Calculations on Cu2TeBr6 (R-3) with r2SCAN+rVV10 yield a computed smallest direct band-gap energy E$_{g}$,dir of 1.43 eV and a computed band gap in the presence of spin-orbit coupling of 1.23 eV.
Calculations on PtCOCl$_{2}$ (P4$_{2}$/m) with r2SCAN+rVV10 (remark: elastically unstable) yield a crystallographic density D$_{x}$ of 4.69 g/cm3.
With SevenNet-l3i5 (machine-learned potential), we obtain for Ba$_{2}$PdAu$_{6}$Si (R$\bar{3}$m) (remark: without LO-TO splitting) a maximum zone-center phonon frequency (no LO-TO splitting) of 322 cm⁻¹.
With r2SCAN+rVV10, we obtain for La$_{2}$CoTiS$_{5}$ (Pmc2$_{1}$) a magnetic moment of 0.00 μB/atom.
Calculations on Hf$_{2}$VMn$_{3}$ (R$\bar{3}$m) with r2SCAN meta-GGA yield an absorption cross section per particle volume (C$_{abs}$/V) for a small sphere immersed in water, 400 to 700 nm of 12 μm²/μm³ and an absorption cross section per particle volume (C$_{abs}$/V) for a small sphere immersed in water, 700 to 1350 nm of 4.6 μm²/μm³.
Calculations on SrCaZn (P4/nmm) with PET-OMat-S (machine-learned potential) yield a wavenumber of the lowest-lying optical phonon at the Brillouin zone centre (negative if imaginary) of 57.03 cm⁻¹.
Calculations on C$_{16}$H$_{38}$Cl$_{2}$CuN$_{6}$O$_{8}$ (P$\bar{1}$) with r2SCAN+rVV10 yield a ΔE to next VB (same spin) of 0.90 eV and an E$_{VBM}$ − E$_{VBM}$(opposite spin) of 0.88 eV.
With r2SCAN+U and HSE06, we obtain for Ca$_{2}$TiWO$_{6}$ (P2$_{1}$/c) an ε$_{∞}$ of 8.03, an ε$_{ionic}$ of 24.1, a refractive index (RI) of 2.83, a n$_{max}$ − n$_{min}$ of 0.164, a reflectivity below the band gap of 0.229 and an electronic polarizability volume of 19.4 Å³ per formula unit.
Calculations on Na$_{2}$AuSb (Cmcm) (at a temperature of 300 K) with r2SCAN+rVV10 yield a lattice contribution to the thermal conductivity of 0.92 W/(m·K), an isotopically pure κ$_{ph}$ of 0.92 W/(m·K), a κ$_{ph}$ with boundary scattering for 100 nm grains of 0.72 W/(m·K), a lattice thermal diffusivity (D$_{lat}$) of 0.58 mm²/s, a ρc_v of 1.60 MJ/(m³ K) and an anharmonic phonon linewidth as a percentage of phonon frequency (weighted by heat capacity) of 5.8.
Calculations on RaTiSi$_{2}$O$_{7}$ (P$\bar{1}$) with r2SCAN meta-GGA yield a NN Si–O separation of 1.60 angstrom, a NN Ti–O separation of 1.68 angstrom and a NN Ra–O separation of 2.91 angstrom.
Calculations on K$_{3}$Cu$_{3}$P$_{2}$ (R$\bar{3}$m) with r2SCAN meta-GGA yield an electron density-of-states effective mass of 1.2 mₑ, a N$_{c}$ at room temperature of 3.2e+19 cm⁻³, an E$_{CB2}$ − E$_{CB1}$ of 1.20 eV, a hole effective mass m$_{p}$* of 1.3 mₑ, a m*$_{DOS}$,h of 2.5 mₑ and a VB effective density of states at room temperature of 9.9e+19 cm⁻³.
Calculations on a neutral Ag vacancy (next to 8 Ag and 4 Cu) in Ag4Cu (I4/mmm) (25-atom cell) with r2SCAN meta-GGA yield a density of states within about 0.4 eV of the Fermi energy of 0.263 states/eV per atom.
With r2SCAN+rVV10, we obtain for NbV$_{2}$MoTe$_{8}$ (Pmm2) a crystallographic density D$_{x}$ of 6.92 g/cm3.
With r2SCAN meta-GGA, we obtain for C$_{13}$H$_{15}$ClN$_{2}$O$_{6}$ (P2$_{1}$) a r2SCAN band gap without spin-orbit coupling of 2.17 eV.
With r2SCAN meta-GGA, we obtain for Ba$_{4}$PtCu$_{3}$ (Pmm2) an ε$_{2}$^inter(0.5 eV) of 27, an ε$_{2}$^inter(0.75 eV) of 19, an ε$_{2}$^inter(1 eV) of 20, an ε$_{2}$^inter(1.25 eV) of 20, an ε$_{2}$^inter(1.5 eV) of 17 and an ε$_{2}$^inter(2 eV) of 11.
With r2SCAN meta-GGA, we obtain for a neutral hafnium-site vacancy (V$_\text{Hf}$) (11-fold site) in Hf$_{6}$CuAs$_{2}$ (P31m) (27-site supercell, all Δμ = 0 relative to the elemental phases) a defect formation enthalpy ΔH$_{f}$ of 2.98 eV.
Calculations on LaAm5N6 (C2/m) with r2SCAN meta-GGA yield a La local moment of 0.09 μ_B.
Calculations on CdCl2-type NiCl$_{2}$ with r2SCAN0 yield a cell parameter a of 3.485 angstrom and a cell parameter along the c axis of 18.099 angstrom. In the lab, it shows a = 3.483, c = 17.4 Å (diffraction).
With r2SCAN+rVV10, we obtain for Ga4SbAs3 (P-43m) a crystallographic density D$_{x}$ of 5.42 g/cm3, a formation energy ΔE$_{cp}$ relative to the most competing phases of 29 meV per atom and an energy of cohesion of 3.37 eV per atom.
With r2SCAN+rVV10, we obtain for BaGeS$_{2}$ (P2$_{1}$/c) (at a temperature of 600 K) a frequency at 50% cumulative lattice thermal conductivity for 100 nm grains of 46 cm⁻¹ and a frequency at 90% cumulative lattice thermal conductivity for 100 nm grains of 175 cm⁻¹.
Calculations on tetragonal Co$_{2}$B(101) on an orthorhombic BaTiO$_{3}$(100) substrate with r2SCAN+rVV10 yield a shortest nearest-neighbor distance across the interface of 1.44 angstrom and an interface dipole Δ of 0.07 eV.
With r2SCAN meta-GGA, we obtain for YPdCuSn$_{2}$ (I$\bar{4}$m2) a n(Y 4d) per atom summed over filled states of 2.0, an yttrium 4d band centre (filled states only, Fermi level at zero) of -2.07 eV, a n(Pd 4d) per atom summed over filled states of 9.4, a palladium 4d band centre (filled states only, Fermi level at zero) of -3.39 eV, a n(Cu 3d) per atom summed over filled states of 9.8 and a copper 3d band centre (filled states only, Fermi level at zero) of -3.17 eV.
With evGW@r2SCAN, we obtain for Ca$_{3}$P$_{2}$ (P6$_{3}$/mmc) a computed E$_{g}$^dir of 3.359 eV and an optical transition energy (median) of 6.048 eV.
With r2SCAN meta-GGA, we obtain for Zr$_{3}$Pd$_{3}$Bi$_{4}$ (I$\bar{4}$3d) a distance to the convex hull of 85 meV per atom, an energy of cohesion of 4.34 eV per atom, a crystallographic density D$_{x}$ of 10.66 g/cm3 and a ΔE$_{f}$ with SOC of -0.436 eV per atom.